[DFT (r2SCAN)] orthorhombic dicadmium stannate: O2 release energy = 5.24 eV per molecule, first-stage gravimetric O2 release capacity = 7.9 %
[DFT (PBEsol)] Rb2O (rubidium(I) oxide) in R-3m, No. 166: average volume per atom = 31.6 Å^3/atom [measured: Rb2O (Fm-3m): volume 25.52 Å³/atom (diffraction)]
[r²SCAN+rVV10] C13H17BrCl2N2OPtS in P-1: bromine 4p occupation number per atom = 5.0, barycentre of the filled part of the Br 4p band referenced to the valence band edge E_v = -2.53 eV, chlorine 3p occupation number per atom = 5.6, barycentre of the filled part of the Cl 3p band referenced to the valence band edge E_v = -1.58 eV
[hybrid DFT (HSE06)] BiMgO(PO4) in P21/c: high-frequency relative permittivity = 3.38, optical refractive index = 1.84, birefringence = 0.098, normal-incidence reflectivity from ε_∞ = 0.087, electronic part of the polarisability (α_el) = 10.7 Å³ per formula unit